Simulation summary

Formula & Symmetry & System & experimental value & Functional & Remark & Result \\
\hline
TaLiO2 & P63/mmc, #194 & missing O atom & - & r2SCAN with HSE06 band edges & - & zero-phonon energy for hole capture at a centre of charge -1 1.98 eV; relaxation energy for hole capture in charge state -1 0.39 eV; average phonon energy for hole capture in charge state -1 64 meV; lower bound to the Huang-Rhys S factor for hole capture at a centre in charge state -1 6.1; crossing-point barrier for nonradiative multiphonon hole capture by the center in charge state -1 1.61 eV; luminescence peak if a centre of charge -1 captures a hole radiatively 1.59 eV \\
Ta2BaO6 & P-31m, #162 & +3% biaxial strain parallel to (11-20) & - & DFT (PBEsol) & without LO-TO splitting & top zone-centre optical mode 750 cm^-1 \\
CaLaAlO4 & I4mm & - & - & DFT (r2SCAN) & - & ρ 5.30 g cm⁻³; decomposition energy ΔE_d (compound minus competing phases) 29 meV atom⁻¹; cohesion energy 6.47 eV atom⁻¹ \\
Ag3LaSe3 & R-3, #148 & - & - & r2SCAN+rVV10 & - & isochoric specific heat capacity (298 K) 0.243 J/(g K) \\
PbTlI3 & Cmcm, #63 & conduction electrons & - & r2SCAN+SOC & - & thermoelectric power (TEP) at 300 K with doping of 1e+18 per cubic centimetre -360 μV K⁻¹; thermoelectric power (TEP) at 300 K with doping of 1e+19 per cubic centimetre -175 μV K⁻¹; thermoelectric power (TEP) at 300 K with doping of 1e+20 per cubic centimetre -53 μV K⁻¹; thermoelectric power (TEP) at 300 K with doping of 1e+21 per cubic centimetre -48 μV K⁻¹ \\
FeBi25O39 & R3, #146 & - & - & r2SCAN+U & - & net magnetic moment μ 0.08 μB/atom \\
monoclinic NbAlO4 & - & O self-interstitial & - & hybrid DFT (HSE06) & - & (2+/+) level relative to the valence band maximum 0.75 eV; (2+/+) level's depth below the conduction band minimum 4.37 eV; (+/0) level relative to the valence band maximum 1.92 eV; (+/0) level's depth below the conduction band minimum 3.20 eV; (0/2−) level relative to the valence band maximum 3.03 eV; (0/2−) level's depth below the conduction band minimum 2.09 eV \\
1T-SnSeS & - & substitutional F on the S site, growth conditions most conducive to defect formation & - & r2SCAN+rVV10 with HSE06 band edges & further charges may be stable & E_form at the VBM (q = +1) -0.37 eV; E_form at the VBM (q = -1) 2.52 eV \\
TiPt2 & Cmcm & - & - & DFT (r2SCAN) & - & plasma frequency 3.82 eV; square root of the mean-square Fermi velocity 3.18 ×10⁵ m/s; electrical resistivity times electron MFP 12.6 ×10⁻¹⁶ Ω m²; lowest plasma frequency ω_p 2.92 eV; maximum plasma frequency 4.27 eV; ρλ product along the best axis 10.5 ×10⁻¹⁶ Ω m² \\
brownmillerite-type GaMnCa2O5 & Pnma, #62 & - & - & r2SCAN+U & - & modulus of rigidity (G) 55.3 GPa; E-modulus 146 GPa; Poisson's ratio σ 0.32; ρ 4.28 g cm⁻³; bulk modulus 137 GPa; A_U 0.70 \\
PtAs2(100) on a CaSe(100) substrate & - & - & - & r2SCAN+rVV10 & - & W_sep 0.671 J m-2; closest atomic contact across the interface 2.94 Å; interfacial dipole shift 0.939 eV \\
C12H14Cl2O5S & P-1, #2 & - & - & r2SCAN+rVV10 & - & n(C 2p) per atom summed over filled states 2.7; band center ε_2p − E_VBM of occupied C states -5.40 eV; n(H 1s) per atom summed over filled states 0.6; band center ε_1s − E_VBM of occupied H states -6.10 eV; n(O 2p) per atom summed over filled states 4.7; band center ε_2p − E_VBM of occupied O states -4.22 eV \\
La2SrO4 & Cmcm, #63 & - & - & DFT (r2SCAN) & - & second-order elastic constant C11 196 GPa; second-order elastic constant C12 60.8 GPa; second-order elastic constant C13 48.4 GPa; second-order elastic constant C22 189 GPa; second-order elastic constant C23 81.6 GPa; second-order elastic constant C33 145 GPa \\
PdAgN2 & P63/mmc & - & - & DFT (PBEsol) & doubtful & ρ_ph(300 K) in the ab plane 129.8 uOhm cm; c-axis resistivity due to electron-phonon scattering at 300 K 119.8 uOhm cm; total EPC strength λ 1.250; electron MFP at 300 K 0.951 nm \\
CdNa2SiS3Te & Cm, #8 & - & - & DFT (r2SCAN) & - & min. optical phonon freq. at Γ (imag. as negative) 53.16 cm^-1 \\
BaSb2O6 & P-31m & at 300 K & - & DFT (r2SCAN) & - & median speed of heat-carrying phonons along the highest-κ direction 2.2 km/s; median relaxation time τ of the heat carriers in the direction of maximum thermal conductivity 11 ps \\
crystalline Mo3Nb on amorphous HfO2 with 2 O/nm² between them & - & - & - & r2SCAN with HSE06 band edges & a learned potential made the glass; doubtful & Φ_Bp 3.841 eV \\
SnScSe3 & Cmc21, #36 & conduction electrons & - & r2SCAN+SOC & The undoped crystal's own electrons and holes change the coefficient by 10 μV/K or more up to 10²⁰ per cm³ at 300 K, up to 10²¹ at 600 K and up to 10²¹ at 900 K, and the second set's often at heavier doping and lower temperature too. Those values, of which some even have their sign reversed, hang on the overlap, and on giving electrons and holes the same relaxation time. r2SCAN can close a real gap. HSE06 gives these bands no gap & thermoelectric power (TEP) at 600 K with doping of 1e+18 per cubic centimetre 2 μV K⁻¹; thermoelectric power (TEP) at 600 K with doping of 1e+19 per cubic centimetre 2 μV K⁻¹; thermoelectric power (TEP) at 600 K with doping of 1e+20 per cubic centimetre 2 μV K⁻¹; thermoelectric power (TEP) at 600 K with doping of 1e+21 per cubic centimetre 2 μV K⁻¹ \\
CoPd3 & P63/mmc & - & CoPd3 (phase not stated): saturation moment per atom 0.84 μB & optPBE-vdW & - & net magnetic moment μ 0.77 μB/atom \\
ordered MgSe0.2S0.8 & I4/mmm, #139 & - & - & hybrid DFT (HSE06) & - & calculated smallest direct band-gap energy E_g,dir 3.67 eV; ρ 3.01 g cm⁻³; decomposition energy ΔE_d (compound minus competing phases) 14 meV atom⁻¹ \\
Ba2OF2 & Ibam & - & - & DFT (r2SCAN) & - & EFG V_zz (Ba) 13.4 ×10²¹ V/m²; quadrupole asymmetry parameter for barium 0.93; abs(C_Q) for Ba 76.3 MHz; highest Ba NQR frequency 43.3 MHz; EFG V_zz (O) -1.91 ×10²¹ V/m²; quadrupole asymmetry parameter for oxygen 0.88 \\
ordered Cd0.8Hg0.2Te0.4Se0.6 & Cm, #8 & - & - & Stillinger-Weber (force field) & - & min. optical phonon freq. at Γ (imag. as negative) 30.58 cm^-1 \\
MgPb3S2Se2 & R3m & - & - & DFT (PBEsol) & - & min. optical phonon freq. at Γ (imag. as negative) 40.21 cm^-1 \\
GaFe & R-3m, #166 & - & volume 13.33 Å³/atom (diffraction) & DFT (r2SCAN) & - & cell volume per atom 13.3 Å³ per atom \\